At the r2SCAN level, Sn₄PbMgSe₅S (Pm, monoclinic) shows a heat of formation of -0.6 eV/atom.
At the r2SCAN level, WCr4Ir (F-43m) shows a heat of formation of 0.2 eV/atom.
According to r2SCAN, Ga₅Ru₆Nb (Cmmm, orthorhombic) has a heat of formation of -0.4 eV/atom.
According to LAK, YLiTe₂ (I4₁/amd, tetragonal) (remark: doubtful: it includes the strain energy of another functional's geometry) has a heat of formation of -1.4 eV/atom.
According to r2SCAN, K2Pb(SeO4)2 (R-3m) has a heat of formation of -1.3 eV/atom.
At the AM05 level, Ca₃SiO (Imma, orthorhombic) shows a heat of formation of -1.6 eV/atom.
At the r2SCAN+rVV10 level, PtTe₂ (P6₃mc, hexagonal) (remark: doubtful: two programs disagree under rev-vdW-DF2) shows a heat of formation of -0.4 eV/atom. Experiment gives PtTe2 (P-3m1) a formation enthalpy of -81 kJ/mol, or -0.28 eV/atom (powder, 298.15 K, calorimetry).
At the r2SCAN level, IrNi₅Co₆ (Cmmm, orthorhombic) shows a heat of formation of 0.0 eV/atom.